TlCu4Se3 [P4/mmm, no. 123], temperature: 300; PET-MAD, anharmonic (SCPH), at 300 K, on a structure that the potential relaxed and DFT didn't; SCPH atomic volume at 300 K using a machine learning interatomic potential 19.91 A^3/atom; MLP-based SCPH phonon entropy Sph at 300 K 369.6 J/(mol K)
NaSnSb [P63mc], temperature: 300; PET-OMAD, anharmonic (SCPH), at 300 K (on a structure that the potential relaxed and DFT didn't); SCPH atomic volume at 300 K using a machine learning interatomic potential 32.20 A^3/atom; MLP-based SCPH phonon entropy Sph at 300 K 140.1 J/(mol K)
KPd3P4 [P6/mmm, no. 191], temperature: 300; PET-OMAD, anharmonic (SCPH), at 300 K (on a structure that the potential relaxed and DFT didn't); SCPH atomic volume at 300 K using a machine learning interatomic potential 21.95 A^3/atom; MLP-based SCPH phonon entropy Sph at 300 K 270.4 J/(mol K)
Ca2PtTe [R-3m], temperature: 300; PET-OMat, anharmonic (SCPH), at 300 K, on a structure that the potential relaxed and DFT didn't; SCPH atomic volume at 300 K using a machine learning interatomic potential 29.26 A^3/atom; MLP-based SCPH phonon entropy Sph at 300 K 178.4 J/(mol K)
CsYV2O7 [R3m], temperature: 300; PET-OMat, anharmonic (SCPH), at 300 K (on a structure that the potential relaxed and DFT didn't); SCPH atomic volume at 300 K using a machine learning interatomic potential 20.75 A^3/atom; MLP-based SCPH phonon entropy Sph at 300 K 278 J/(mol K)
SrBiO2Cl [Cmcm, no. 63], temperature: 300; PET-MAD, anharmonic (SCPH), at 300 K, on a structure that the potential relaxed and DFT didn't; SCPH atomic volume at 300 K using a machine learning interatomic potential 20.44 A^3/atom; MLP-based SCPH phonon entropy Sph at 300 K 153.0 J/(mol K)
BiMoI4Br2 [C2, no. 5], temperature: 300; PET-OMat, anharmonic (SCPH), at 300 K, on a structure that the potential relaxed and DFT didn't; SCPH atomic volume at 300 K using a machine learning interatomic potential 55.93 A^3/atom; MLP-based SCPH phonon entropy Sph at 300 K 409.6 J/(mol K)
KZnSb [P4/nmm, no. 129], temperature: 300; PET-OMat, anharmonic (SCPH), at 300 K, on a structure that the potential relaxed and DFT didn't; SCPH atomic volume at 300 K using a machine learning interatomic potential 30.69 A^3/atom; MLP-based SCPH phonon entropy Sph at 300 K 136.8 J/(mol K) [experiment: KZnSb (P63/mmc): volume = 31.24 Å³/atom (diffraction)]